r2SCAN run on tetragonal Sc4GeTe2 (space group I-42d) finished: formation energy from the elements = -1.02 eV atom⁻¹
r2SCAN run on trigonal Zn3CuPd2 (space group P-3m1) finished: formation energy from the elements = -0.41 eV atom⁻¹
r²SCAN0 run on tetragonal copper zinc germanium selenide (Cu2ZnGeSe4) (space group I-4) finished: formation energy from the elements = -0.56 eV atom⁻¹
PBEsol run on tetragonal Ni5Fe2V (space group I4/mmm) (remark: doubtful) finished: formation energy from the elements = -0.09 eV atom⁻¹
PBEsol run on rhombohedral Cu4W (space group R-3m) finished: formation energy from the elements = 0.21 eV atom⁻¹
PBEsol run on triclinic Sn2Li4Se3STe2 (space group P1) finished: formation energy from the elements = -0.74 eV atom⁻¹
r2SCAN run on cubic SnHgBa2 (space group Fm-3m) finished: formation energy from the elements = -0.75 eV atom⁻¹
r2SCAN run on monoclinic Pt6Co5Mn (space group P2/m) finished: formation energy from the elements = -0.23 eV atom⁻¹
r2SCAN run on Ta2WNb2C5 (space group P3m1) finished: formation energy from the elements = -0.26 eV atom⁻¹
r²SCAN+rVV10 run on trigonal Er2AsCl2 (space group P-3m1) finished: formation energy from the elements = -2.21 eV atom⁻¹
LDA run on triclinic ZrSeTe (space group P-1) (remark: doubtful: it includes the strain energy of another functional's geometry) finished: formation energy from the elements = -1.15 eV atom⁻¹
r2SCAN run on trigonal SnBaGe (space group P3m1) finished: formation energy from the elements = -0.65 eV atom⁻¹
r2SCAN run on LuZr2TaPbC3 (space group R-3m) finished: formation energy from the elements = -0.82 eV atom⁻¹
r2SCAN run on B2 HfPt (space group Pm-3m) finished: formation energy from the elements = -1.01 eV atom⁻¹; vs observed: HfPt (Cmcm): formation enthalpy -226 kJ/mol (experimental value quoted from Gachon et al.)
PBEsol run on Ga2Al4P3As3 (space group P3m1) finished: formation energy from the elements = -0.44 eV atom⁻¹
r²SCAN+rVV10 run on monoclinic PbBa2AsP (space group P21/m) finished: formation energy from the elements = -0.99 eV atom⁻¹
PBEsol run on tetragonal CuNpPO (space group P4/nmm) finished: formation energy from the elements = -1.52 eV atom⁻¹
r²SCAN+rVV10 run on monoclinic SnHgTl2Br4 (space group C2/m) finished: formation energy from the elements = -0.76 eV atom⁻¹
r²SCAN+rVV10 run on monoclinic SnLi2Cs2Cl6 (space group C2/m) finished: formation energy from the elements = -1.91 eV atom⁻¹
mBEEF run on YScSi (space group P4/nmm) finished: formation energy from the elements = -0.70 eV atom⁻¹
optB88-vdW run on monoclinic Ru5Nb2Ti3 (space group P2/m) (remark: doubtful: it includes the strain energy of another functional's geometry) finished: formation energy from the elements = -0.55 eV atom⁻¹
r2SCAN run on tetragonal Re8Ca7O32 (space group P-4) finished: formation energy from the elements = -2.30 eV atom⁻¹
PET-OMat-S (machine-learned potential) run on monoclinic Au2BaSb2 (space group P21/m) finished: formation energy from the elements = -0.61 eV atom⁻¹
r²SCAN+rVV10 run on BaIn2Sb4 (space group Pnma) finished: formation energy from the elements = -0.50 eV atom⁻¹
B3LYP run on cubic Pt3Ho (space group Pm-3m) finished: formation energy from the elements = -1.23 eV atom⁻¹
r2SCAN run on Zr6NbPd5 (space group Immm) finished: formation energy from the elements = -0.50 eV atom⁻¹
PET-MAD-S 1.6 (machine-learned potential) run on tetragonal Zn2AgKF6 (space group P4/mmm) finished: formation energy from the elements = -2.44 eV atom⁻¹
r2SCAN run on tetragonal Ga3Co2Ni (space group P4/mmm) finished: formation energy from the elements = -0.23 eV atom⁻¹
r2SCAN run on monoclinic GdSO5H (space group P21/c) finished: formation energy from the elements = -2.25 eV atom⁻¹
r2SCAN run on ZrTaRu2Si2 (space group Pm) finished: formation energy from the elements = -0.83 eV atom⁻¹
r2SCAN run on NiPt15Zn4 (space group P4/mmm) finished: formation energy from the elements = -0.31 eV atom⁻¹
r2SCAN run on Sr2MnPt2 (space group Immm) finished: formation energy from the elements = -0.74 eV atom⁻¹